Computed values

MgZrF6 (P312) was studied in HSE06, where its computed electronic band gap equals 9.17 eV.
nickel carbonate (R-3c, no. 167) was studied in r²SCAN+U, where its computed electronic band gap equals 4.06 eV.
AlIn3P4 (P-43m, no. 215) was studied in HSE06, where its computed electronic band gap equals 2.02 eV. Experimentally, AlIn3P4 (alloy, P63mc) has a band gap of 2.05 eV (nanostructure, 300 K, cathodoluminescence).
Within HSE06, Zn3HgSTe3 (P3m1, no. 156) is found to have a computed electronic band gap of 0.50 eV.
Within r²SCAN0, BiNb2TaO10 (Cm, no. 8) (under an applied pressure of 8 GPa) is found to have a computed electronic band gap of 3.59 eV.
Within HSE06, half-Heusler RuTaSb is found to have a computed electronic band gap of 1.31 eV.
L12 Ni3Ge was studied in HSE12, where its computed electronic band gap equals 0.00 eV.
CaMn2O10P2 (Fddd, no. 70) was studied in HSE06, where its computed electronic band gap equals 1.43 eV.
Within HSE12s, Cu4Pd (I4/m, no. 87) (uniaxial [001] strain of +2.25%, laterally clamped) is found to have a computed electronic band gap of 0.00 eV.
Mo2GdCsO8 (Pccm, no. 49) was studied in HSE06, where its computed electronic band gap equals 5.07 eV.
Within LDA, RhSi2 (Fm-3m, no. 225) is found to have a computed electronic band gap of 0.00 eV.
Al3Ga4ZnSr2 (P-4m2, no. 115) was studied in r2SCAN, where its computed electronic band gap equals 0.00 eV.
Pb4SnSeTe4 (C2/m, no. 12) (uniaxial strain ∥ [001]: +2%) was studied in HSE06, where its computed electronic band gap equals 0.62 eV.
Within rev-vdW-DF2, SnGeSi6 (C2, no. 5) (atomic ordering with I-4 symmetry) is found to have a computed electronic band gap of 0.48 eV.
Within HSE06, UCuI6 (C2, no. 5) is found to have a computed electronic band gap of 1.38 eV.
FeCr2S4 (C2/m) (-2.4% biaxial strain in the (001) plane, other dimensions held) was studied in OFR2, where its computed electronic band gap equals 0.00 eV.
Within HSE06, ReAm6O12 (R-3, no. 148) is found to have a computed electronic band gap of 0.76 eV.
Mo2PuCsO8 (P-3m1, no. 164) was studied in r²SCAN+U, where its computed electronic band gap equals 1.57 eV.
Mg2SrTeO6 (R-3, no. 148) (under an applied pressure of 10 GPa) was studied in HSE06, where its computed electronic band gap equals 5.51 eV.
Within HSE06, DyAsS (Pnma) (remark: 4f levels left out) is found to have a computed electronic band gap of 0.00 eV.
Fe2Rb3I8 (P1, no. 1) was studied in r²SCAN+U+rVV10, where its computed electronic band gap equals 0.76 eV.
Within HSE06, Ni2CaP4 (Fddd, no. 70) is found to have a computed electronic band gap of 0.00 eV.
Within HSE06, PbTl3Cs3Br8 (R-3m, no. 166) is found to have a computed electronic band gap of 3.95 eV.
Within r2SCAN, Tl2Ca2N (P-3m1, no. 164) is found to have a computed electronic band gap of 0.00 eV.
CuPdHf4 (Cmmm, no. 65) was studied in PBEsol+DMFT, where its computed electronic band gap equals 0.00 eV.
Within HSE06, PbCd2Se2Te (P3m1, no. 156) is found to have a computed electronic band gap of 1.42 eV.
Within HSE06, CdPo (F-43m) (remark: without spin-orbit coupling) is found to have a computed electronic band gap of 0.18 eV.
cubic silver niobate was studied in G0W0 with spin-orbit coupling, where its computed electronic band gap equals 2.68 eV. As measured, AgNbO3 (phase not stated) has a band gap of 2.8 eV (approximate).
Within M08-SO, lead metatantalate (Pmma, no. 51) is found to have a computed electronic band gap of 6.69 eV.
CrCaBa2N4 (Pmmn, no. 59) was studied in HSE06, where its computed electronic band gap equals 1.80 eV.
In2Se2S (I41md, no. 109) was studied in HSE06, where its computed electronic band gap equals 2.35 eV.
tetragonal platinum(II) sulfide (uniaxial strain ∥ [100]: -1.5%) was studied in HSE06, where its computed electronic band gap equals 1.59 eV. Experiment gives unstrained PtS (P42/mmc) an optical gap of 0.8 eV (300 K, direct).